First-principles data

* (110)-oriented AgCoAl surface in I4mm, d_slab = 10.2 Å: DFT (PBEsol) average nearest-neighbor distance 2.450 Å, vertical distance between the film's topmost and bottommost nuclei 8.329 Å, minimum nearest-neighbour distance 2.281 Å
* rutile cobalt(II) fluoride, double counting: following, kelvin: 600: PBEsol+DMFT at 600 K minimum of the magnetic-ion character at the VBM and at the CBM (DMFT, 0 if gapless or if the gap is set by a wide band) 93 %, average long-lived magnetic moment of the Co atoms from DMFT 2.9 μ_B
* ZrTaC2 in P4/mmm: r2SCAN meta-GGA incompressibility 283 GPa
* Cu2HgS3 in Imm2: r2SCAN meta-GGA ΔEf -0.23 eV per atom
* Ti3N2O3 in Cmc21, +0.8% (001) biaxial strain: AM05 calculated smallest direct gap 1.789 eV
* hexagonal zinc sulfide: DFT (PBEsol) lowest ω_opt(Γ) (< 0 if imaginary) 66.87 1/cm, average lattice thermal conductivity at 300 K 40.80 W m-1 K-1, κL perpendicular to c at 300 K 40.94 W m-1 K-1, κph ∥ c at 300 K 40.50 W m-1 K-1, direction-averaged lattice contribution to the thermal conductivity at 300 K with every element isotopically pure 46.50 W m-1 K-1 [experimental value: ZnS (F-43m): thermal conductivity 27 W/(m K) (300 K); ZnS (cubic, F-43m): thermal conductivity 27 W/(m K) (single crystal, undoped); ZnS (wurtzite, P63mc): thermal conductivity 27 W/(m K) (in the basal plane)]
* wurtsalt ZnZrN2 in P3m1: r2SCAN+rVV10 electric field gradient Vzz at the Zn site -5.80 10²¹ V/m², Zn quadrupolar asymmetry parameter ηQ 0.00, highest ⁶⁷Zn NQR frequency 5.14 MHz, ⁶⁷Zn quadrupolar coupling constant (CQ) 17.12 MHz
* ordered ZnTe0.25Se0.25S0.5 in Cm, 1:1 superlattice: DFT-LDA hole eff. mass (directional harmonic avg.) 0.293 m0
* Mo2ZrCN2 in P3m1: DFT (PBE) density of states within about 0.2 eV of the Fermi energy 0.501 states/eV per atom
* GaP grown in a hydrogen ambient (10^−1 bar, 1000 °C, anion share 0.3) with Zn at a doping level of 10^16.75 cm⁻³ and given a post-growth anneal at 550 °C: VASP (PBEsol with hybrid band edges) base-10 logarithm of the hole concentration per cm³ 16.73, acceptor ionization energy 0.0451 eV, log₁₀ of the concentration of compensating charges in cm⁻³ 12.64, log₁₀ of the solute saturation concentration in cm⁻³ 19.68, solute supersaturation Δμ -1.30 eV
* Cs18Cu5O6Te6 in P1: r2SCAN meta-GGA calculated density 4.31 g/cm³, E_hull (compound itself excluded from the hull) 46 meV per atom, E_coh 2.92 eV per atom
* Ca2AcHF6 in Imm2: DFT (PBEsol) pressure coefficient of the highest zone-center phonon frequency 12.89 cm⁻¹ per GPa, mode Grüneisen parameter of the highest-frequency zone-center phonon 1.18, pressure coefficient of the highest-frequency Raman mode 12.89 cm⁻¹ per GPa, minimum Grüneisen parameter of zone-center modes above 50 cm⁻¹ 1.10, bulk modulus from hydrostatic compression 93 GPa, maximum zone-center phonon frequency without the nonanalytic correction 1013 1/cm
* Ba3Fe2RhO9 in P63mc: r2SCANh max. atomic moment 3.81 μ_B, magnetisation μ0M 0.00 T, lowest energy among non-FM spin configurations, referenced to FM -3 meV per magnetic atom
* potassium zirconate in C2/m: r2SCAN, averaged at 300 K avg. mh* 2.56 m0
* c-boron arsenide, -2.4% biaxial strain parallel to (001), zero out-of-plane strain: HSE06@PBE calculated electronic band gap 1.62 eV [experimental value: unstrained BAs (cubic (zinc blende), F-43m): band gap 1.82 eV (single crystal, 300 K, UV-visible absorption)]
* silver cadmium iodide in I-4: HSE06 hybrid DFT calculated electronic band gap 2.88 eV
* SrPdSi in P213: r2SCAN meta-GGA r2SCAN resistivity of a square wire of width 8 nm at 300 K 67.7 uOhm cm
* BaTe2O7 in C2/c: r2SCAN meta-GGA cell volume per atom 13.3 Å³/atom
* bismuth niobate in I41/a: r2SCAN+rVV10 cell volume per atom 13.2 Å³/atom [experimental value: BiNbO4 (P-1): volume 13.55 Å³/atom (diffraction)]
* Be in P63/mmc, at 3 GPa: r2SCAN+D4 density of states within about 0.2 eV of the Fermi energy 0.055 states/eV per atom
* neodymium tantalate in P21/c: r2SCAN, of the electrons alone, at long wavelengths refractive index n 2.159, birefringence 0.046
* ordered Cs0.5Rb0.5TcCl3 in Fm-3m: r2SCAN meta-GGA ΔEf -1.29 eV per atom
* Fe3Co2Ni in P4/mmm: PET-OMat-S (machine-learned potential) GH 51.70 GPa, E_VRH 140.5 GPa, elastic constant C11 187.8 GPa, elastic constant C12 147.2 GPa, elastic constant C13 159.0 GPa, elastic constant C33 190.8 GPa
* barium zinc tantalate in Immm: r2SCANh cell volume per atom 13.7 Å³/atom